Simulation summary

| Crystal | Symmetry | System | Method | Remark | Result | expt. |
|---|---|---|---|---|---|---|
| Sn₃Si₅ | P4̄m2, tetragonal | - | DFT-LDA | - | lowest zone-centre optic mode frequency (negative when imaginary) 60.48 cm-1 | - |
| HfTa₂CN₂ | P3m1, trigonal | on the lattice of HfZr2CN2 | DFT (PBE) | - | density of states within about 0.2 eV of the Fermi energy 0.429 states/eV per atom | - |
| Cs₂Cd₂O₃ | P2₁/m, monoclinic | (110) face | r2SCAN+rVV10 | - | E_surf 0.56 J m-2 | - |
| MgZnSe₂ | P3m1, trigonal | -0.5% biaxial strain in the (0001) plane | PBEsol on HSE06 bands + SOC | - | directionally averaged electron mobility at room temperature 472.0 cm²/(V s); mean μ_e in the strained plane at room temperature 492.1 cm²/(V s); out-of-plane electron mobility at room temperature under in-plane strain 431.8 cm²/(V s); directionally averaged hole mobility at room temperature 40.73 cm²/(V s); mean mobility of holes parallel to the strained plane at room temperature 51.86 cm²/(V s); hole mobility perpendicular to the strained plane at room temperature 18.47 cm²/(V s) | - |
| HfMoC | P3m1, trigonal | - | DFT (PBEsol) | - | lowest zone-centre optic mode frequency (negative when imaginary) 129.3 cm-1; ab-plane electron-phonon resistivity at room temperature 103.2 μΩ-cm; phonon resistivity ρ_ph parallel to c at room temperature 139.8 μΩ-cm; electron-phonon interaction constant lambda 0.637; electron mean free path λ (300 K) 1.744 nm | - |
| Ti2VSi6 | Fddd | - | r2SCAN meta-GGA | - | volume 13.4 A^3/atom | - |
| TaNbC₂ | P4/mmm, tetragonal | - | PET-OMAD-S (machine-learned potential) | without LO-TO splitting | highest-frequency Γ mode without LO–TO splitting 606 cm-1 | - |
| Hg₃(AsO₄)I | P2₁/m, monoclinic | - | HSE06+D3 | - | net spin moment 0.00 μB/atom | - |
| CrAs₂O₇ | C2/c, monoclinic | - | r2SCAN+U | - | site magnetic moment (max.) 1.95 Bohr magnetons; J_s 0.25 T; magnitude of the spin polarization at the Fermi level 100 %; energetic preference for ferromagnetism over the lowest-lying alternative ordering 5 meV per magnetic atom | - |
| CoRhAl₃ | P3m1, trigonal | - | DFT (PBE) | - | density of states within about 0.2 eV of the Fermi energy 0.713 states/eV per atom | - |
| Sr₂MnVO₆ | Fm3̄m, cubic | - | r2SCAN+U | - | site magnetic moment (max.) 3.40 Bohr magnetons; J_s 0.00 T; magnitude of the spin polarization at the Fermi level 0.0 %; energetic preference for ferromagnetism over the lowest-lying alternative ordering -6 meV per magnetic atom | - |
| Mn₂CoBe₃ | P6₃/mmc, hexagonal | - | r2SCAN meta-GGA | - | net spin moment 0.00 μB/atom | - |
| TiGeBr₆ | C2, monoclinic | - | HSE06+D3 | - | formation energy -1.00 eV/atom | - |
| BaAlBO₄ | I4̄, tetragonal | - | r2SCAN meta-GGA | - | calculated density 4.19 g cm⁻³; energy relative to the most stable decomposition products 146 meV per atom; cohesive energy 6.28 eV/atom | - |
| ilmenite cadmium titanium oxide | R3̄, rhombohedral | - | mBJ | - | computed lowest direct bandgap 4.189 eV | CdTiO3 (R-3): band gap 3.98 eV (film, 125.07 nm, UV-Vis transmission) |
| CdZnS₂ | R3m, rhombohedral | V_S⁰ defect (next to 3 Cd and 1 Zn), 28-atom cell | DFT (PBEsol) | - | avg. 1NN radial relaxation around the defect (+ outward, − inward) -0.300 Å; largest displacement of a host atom 0.579 Å | - |
| CrP₂O₆ | C2/m, monoclinic | - | r2SCAN+U | - | net spin moment 0.00 μB/atom | - |
| Au3Cu | Pm-3m | - | PET-MAD-S 1.6 (machine-learned potential) | - | volume 16.3 A^3/atom | volume 15.76 Å³/atom (diffraction) |
| CaGaSiH | P3m1 | - | DFT (PBEsol) | - | volume 16.4 A^3/atom | volume 17.26 Å³/atom (diffraction) |
| GdMg₅Bi₄ | P3̄m1, trigonal | - | r2SCAN+rVV10 | - | calculated density 6.51 g cm⁻³; energy relative to the most stable decomposition products 31 meV per atom; cohesive energy 2.78 eV/atom; N(E_F) 0.29 per eV per atom | - |
| θ-aluminum oxide | C2/m, monoclinic | +1.5% uniaxial strain along [010] | DFT (PBEsol) | - | harmonic average of the effective mass of holes over crystal directions 4.764 m_0 | - |
| RbBeSiF₇ | P3m1, trigonal | - | r2SCAN0 | - | formation energy -3.45 eV/atom | - |
| Hf₂TcH | I4̄m2, tetragonal | - | DFT (PBEsol) | - | formation energy -0.46 eV/atom | - |
| BaTeS₂ | P4̄2₁m, tetragonal | - | a fit to the RPA's screening (on r2SCAN's bands) | - | range-separation parameter μ 1.25 Å⁻¹ | - |
| P₂TeO₇ | P2₁/c, monoclinic | - | HSE06 hybrid DFT | - | computed smallest direct gap 5.47 eV | - |
| ReCoB | Pnma, orthorhombic | - | r2SCAN meta-GGA | - | calculated density 14.48 g cm⁻³; energy relative to the most stable decomposition products 27 meV per atom; cohesive energy 6.37 eV/atom; N(E_F) 0.62 per eV per atom | - |
| LiCdPO4 | Pnma | - | a hybrid's calculation of manganese's light (HSE06 ΔSCF on r2SCAN+U's structure, scaled to measurement) | - | luminescence energy of divalent manganese 2.12 eV | - |
| LiGa₃ | Pm3̄m, cubic | - | PBEsol with the coupling to phonons | - | Sommerfeld coefficient 4.91 mJ/(mol K²) | - |
| strontium hafnate | R3̄, rhombohedral | - | r2SCAN meta-GGA | - | formation energy -3.57 eV/atom | SrHfO3 (monoclinic): formation enthalpy -1783.6 kJ/mol, or -3.6972 eV/atom (298 K) |
| SmRhP | I41md | - | r2SCAN meta-GGA | - | formation energy -1.39 eV/atom | - |
| B19 TiPt | Pmma, orthorhombic | - | r2SCAN meta-GGA | the magnetic order is undecided | site magnetic moment (max.) 0.33 Bohr magnetons; J_s 0.00 T; magnitude of the spin polarization at the Fermi level 0.0 %; energetic preference for ferromagnetism over the lowest-lying alternative ordering -3 meV per magnetic atom | - |
| zinc(II) selenide | - | - | PBE+D3(BJ) | - | computed bandgap 1.30 eV | band gap 2.7 eV (p-type) |